{"formula": "SrO (Fm-3m): Enthalpy of mixing parameter on the Ca-rich side of rock-salt CaxSr1-xO, equal to the heat of solution per mole of SrO dilute in CaO (positive = endothermic): A in dH = x(1-x)[A x + B(1-x)], B = 24915 J/mol, the temperature-independent part of a subregular excess Gibbs energy fitted to the measured miscibility gap (not calorimetric)", "source": "measured", "value [J/mol]": 27040}
{"formula": "BaTiO3 (P4mm, powder, 399 K): Enthalpy absorbed on heating through the tetragonal (ferroelectric) to cubic (paraelectric) transition of Pb-free BaTiO3, the x = 0 reference for Ba1-xPbxTiO3", "source": "measured", "value [J/mol]": 275}
{"formula": "BaTiO3 (Pm-3m, 183 K): Latent heat of the orthorhombic to rhombohedral (R3m) transition of BaTiO3 at 183 K, only the last of the three steps from cubic to R3m on cooling; low end of the compiled experimental range 33-60 J/mol; positive means R3m has the lower enthalpy", "source": "measured", "value [J/mol]": 33}
{"formula": "MgGeO3 (C2/c, powder, 973 K): Enthalpy of the transition of MgGeO3 from C2/c clinopyroxene to R-3 ilmenite, H(ilmenite) minus H(clinopyroxene), per mole of MgGeO3 at 973 K and ambient pressure; positive means ilmenite is higher in enthalpy (uncertainty 561 J/mol)", "source": "measured", "value [J/mol]": 7808}